Computed values

Within r2SCAN+rVV10, CLa₆S₂Se₃ [C2/m, monoclinic] is found to have a distance to the convex hull of 0.0 meV/atom, a cohesive energy of 5.97 eV per atom, a N(E_F) of 0.40 per eV per atom, a Sommerfeld constant without mass enhancement of 11.4 mJ/(mol K²) and a density ρ of 6.09 g/cm³.

Within r2SCAN, B₄Ta₂V [Immm, orthorhombic] is found to have a distance to the convex hull of 50 meV/atom, a cohesive energy of 7.27 eV per atom, a N(E_F) of 0.34 per eV per atom, a Sommerfeld constant without mass enhancement of 5.67 mJ/(mol K²), a density ρ of 11.03 g/cm³ and a formation energy per atom including spin-orbit coupling of -0.796 eV per atom.

HfV2S3Se3 [P3m1] was studied in PBEsol+DMFT, where its Sommerfeld parameter γ equals 51.228 mJ/(mol K²).

SrRuO3 [P63mc] (at 5 GPa) was studied in PBEsol+DMFT, where its Sommerfeld parameter γ equals 20.015 mJ/(mol K²). When SrRuO3 (Pnma) is measured, the Sommerfeld coefficient is 30 mJ/(mol K²) (from 1 to 7 K, by relaxation calorimetry, on a polycrystal).

BCoLaN [P4/nmm, tetragonal] was studied in PBEsol, where its lowest optical phonon frequency at Γ (imaginary shown as negative) equals 113.3 cm-1, its directionally averaged linear coefficient of thermal expansion (CTE) at 300 K equals 7.290 ×10⁻⁶ K⁻¹, its Grüneisen parameter at 300 K equals 1.480, its isobaric heat capacity at 300 K equals 79.88 J/(mol K) and its third-law entropy at 298.15 K equals 84.88 J/(mol K).

full-Heusler Co₂GaZr [Fm-3m, cubic] (-2% biaxial strain in the (001) plane) was studied in PBEsol+DMFT, where its Sommerfeld parameter γ equals 14.348 mJ/(mol K²).

Within PBEsol+DMFT, a Co₂PtW(100) slab [I-4m2, tetragonal] (7.3 Å film) is found to have a Sommerfeld parameter γ of 40.76 mJ/(mol K²).

Within r2SCAN, BBaF₂GaO₃ [P6₃/m, hexagonal] is found to have a phonon entropy at 50 K of 14.4 J/(mol K), a phonon entropy at 100 K of 49.6 J/(mol K), a phonon entropy at 200 K of 115.2 J/(mol K), a phonon entropy at 298 K of 167.2 J/(mol K), a phonon entropy at 600 K of 280.8 J/(mol K) and a phonon entropy at 1000 K of 375.2 J/(mol K).

Within r2SCAN, La₂Mg₁₆Ru [R3m, rhombohedral] is found to have a distance to the convex hull of 64 meV/atom, a cohesive energy of 2.23 eV per atom, a N(E_F) of 0.45 per eV per atom, a Sommerfeld constant without mass enhancement of 20.1 mJ/(mol K²) and a density ρ of 2.79 g/cm³.

Within PET-OMAD-S (machine-learned potential), BaZnAsF [P4/nmm] is found to have a lowest optical phonon frequency at Γ (imaginary shown as negative) of 68.45 cm-1, a directionally averaged linear coefficient of thermal expansion (CTE) at 300 K of 18.37 ×10⁻⁶ K⁻¹, a Grüneisen parameter at 300 K of 1.489, an isobaric heat capacity at 300 K of 97.48 J/(mol K) and a third-law entropy at 298.15 K of 148.88 J/(mol K).

CoInNNi₂ [P4/mmm, tetragonal] was studied in r2SCAN, where its distance to the convex hull equals 42 meV/atom, its cohesive energy equals 4.32 eV per atom, its N(E_F) equals 0.53 per eV per atom, its Sommerfeld constant without mass enhancement equals 6.30 mJ/(mol K²) and its density ρ equals 8.97 g/cm³.

Within r2SCAN, Ag2SbAsS4 [Imma] is found to have a distance to the convex hull of 104 meV/atom, a cohesive energy of 2.99 eV per atom, a N(E_F) of 0.03 per eV per atom, a Sommerfeld constant without mass enhancement of 0.48 mJ/(mol K²), a density ρ of 5.58 g/cm³ and a formation energy per atom including spin-orbit coupling of -0.110 eV per atom.

Ni₂Si₃V [Fmmm, orthorhombic] was studied in PBEsol+DMFT, where its Sommerfeld parameter γ equals 23.310 mJ/(mol K²).

Ge₂Ni₃Sr [P6₃/mmc, hexagonal] was studied in r2SCAN, where its distance to the convex hull equals 4 meV/atom, its cohesive energy equals 4.37 eV per atom, its N(E_F) equals 0.43 per eV per atom, its Sommerfeld constant without mass enhancement equals 6.06 mJ/(mol K²) and its density ρ equals 6.83 g/cm³.

HfO₈Sn₃ [C2/m, monoclinic] was studied in PET-OMAD-S (machine-learned potential), where its lowest optical phonon frequency at Γ (imaginary shown as negative) equals 67.15 cm-1, its directionally averaged linear coefficient of thermal expansion (CTE) at 300 K equals 3.956 ×10⁻⁶ K⁻¹, its Grüneisen parameter at 300 K equals 0.864, its isobaric heat capacity at 300 K equals 229.8 J/(mol K) and its third-law entropy at 298.15 K equals 229.6 J/(mol K).

LaScSi4 [Pbam] was studied in r2SCAN, where its distance to the convex hull equals 87 meV/atom, its cohesive energy equals 4.99 eV per atom, its N(E_F) equals 0.34 per eV per atom, its Sommerfeld constant without mass enhancement equals 4.74 mJ/(mol K²) and its density ρ equals 4.19 g/cm³.

Within PBEsol+DMFT, NbW [Fd-3m, cubic] is found to have a Sommerfeld parameter γ of 2.954 mJ/(mol K²).

Sr2(O2)F2 [C2/m] was studied in r2SCAN, harmonic, at constant volume, where its lattice specific heat at 298 K in the harmonic approximation (r2SCAN) equals 130.2 J/(mol K).

Within r2SCAN, LaNiCuZn2 [Imm2] is found to have a distance to the convex hull of 88 meV/atom, a cohesive energy of 3.33 eV per atom, a N(E_F) of 0.49 per eV per atom, a Sommerfeld constant without mass enhancement of 5.75 mJ/(mol K²) and a density ρ of 7.41 g/cm³.

Within r2SCAN+U, Mn2TiO4 [P4322] is found to have a phonon entropy at 50 K of 7.0 J/(mol K), a phonon entropy at 100 K of 30.1 J/(mol K), a phonon entropy at 200 K of 87.5 J/(mol K), a phonon entropy at 298 K of 137.2 J/(mol K), a phonon entropy at 600 K of 244.3 J/(mol K) and a phonon entropy at 1000 K of 329.7 J/(mol K). Experimentally, it has a standard entropy of 170.3 J/(mol K) (tetragonal, 298 K).

Zr4RuRh [P4/mmm] was studied in PBEsol+DMFT, where its Sommerfeld parameter γ equals 11.958 mJ/(mol K²).

Cu3SnSe3S [Cm] was studied in r2SCAN, where its distance to the convex hull equals 2 meV/atom, its cohesive energy equals 3.55 eV per atom, its N(E_F) equals 0.48 per eV per atom, its Sommerfeld constant without mass enhancement equals 9.04 mJ/(mol K²), its density ρ equals 5.58 g/cm³ and its formation energy per atom including spin-orbit coupling equals -0.363 eV per atom.

Within r2SCAN, GdPd2Au3 [Imm2] is found to have a distance to the convex hull of 0.0 meV/atom, a cohesive energy of 4.37 eV per atom, a N(E_F) of 0.21 per eV per atom, a Sommerfeld constant without mass enhancement of 3.00 mJ/(mol K²), a density ρ of 14.33 g/cm³ and a formation energy per atom including spin-orbit coupling of -0.629 eV per atom.

La3RuPt [Pnma] was studied in r2SCAN, where its distance to the convex hull equals 11 meV/atom, its cohesive energy equals 5.44 eV per atom, its N(E_F) equals 0.69 per eV per atom, its Sommerfeld constant without mass enhancement equals 8.15 mJ/(mol K²), its density ρ equals 8.80 g/cm³ and its formation energy per atom including spin-orbit coupling equals -0.676 eV per atom.

Within r2SCAN, Ga₂SZr₄ [C2/m, monoclinic] is found to have a distance to the convex hull of 30 meV/atom, a cohesive energy of 5.44 eV per atom, a N(E_F) of 0.69 per eV per atom, a Sommerfeld constant without mass enhancement of 11.34 mJ/(mol K²) and a density ρ of 6.52 g/cm³.

IrNiSrZn [R3m, rhombohedral] was studied in r2SCAN, where its distance to the convex hull equals 41 meV/atom, its cohesive energy equals 4.03 eV per atom, its N(E_F) equals 0.53 per eV per atom, its Sommerfeld constant without mass enhancement equals 5.00 mJ/(mol K²), its density ρ equals 8.29 g/cm³ and its formation energy per atom including spin-orbit coupling equals -0.259 eV per atom.

MgRhPtAl [F-43m] was studied in r2SCAN, where its distance to the convex hull equals 66 meV/atom, its cohesive energy equals 5.08 eV per atom, its N(E_F) equals 0.43 per eV per atom, its Sommerfeld constant without mass enhancement equals 4.08 mJ/(mol K²), its density ρ equals 10.23 g/cm³ and its formation energy per atom including spin-orbit coupling equals -0.956 eV per atom.

Within r2SCAN+rVV10, InMg₃Te₄ [I-42m, tetragonal] is found to have a distance to the convex hull of 115 meV/atom, a cohesive energy of 3.03 eV per atom, a N(E_F) of 0.43 per eV per atom, a Sommerfeld constant without mass enhancement of 8.08 mJ/(mol K²), a density ρ of 4.12 g/cm³ and a formation energy per atom including spin-orbit coupling of -0.758 eV per atom.

GaTe₄Ti₂ [C2/m, monoclinic] was studied in r2SCAN+rVV10, where its distance to the convex hull equals 104 meV/atom, its cohesive energy equals 3.91 eV per atom, its N(E_F) equals 0.52 per eV per atom, its Sommerfeld constant without mass enhancement equals 8.54 mJ/(mol K²), its density ρ equals 5.95 g/cm³ and its formation energy per atom including spin-orbit coupling equals -0.635 eV per atom.

GeHf₃O₈ [I-42m, tetragonal] was studied in r2SCAN, harmonic, where its first phonon band gap edge ratio from r2SCAN (upper/lower, 1 when there is no gap) equals 1.01, its zero-point vibrational energy (ZPVE) from the r2SCAN meta-GGA equals 71.9 meV/atom and its vibrational entropy S_vib at 298 K (r2SCAN) equals 223 J/(mol K).

GaPdRuSc [F-43m, cubic] was studied in r2SCAN, where its distance to the convex hull equals 0.0 meV/atom, its cohesive energy equals 5.05 eV per atom, its N(E_F) equals 0.20 per eV per atom, its Sommerfeld constant without mass enhancement equals 1.92 mJ/(mol K²) and its density ρ equals 8.85 g/cm³.

Se₄Te₂VW₂ [P3m1, trigonal] was studied in PBEsol+DMFT, where its Sommerfeld parameter γ equals 26.604 mJ/(mol K²).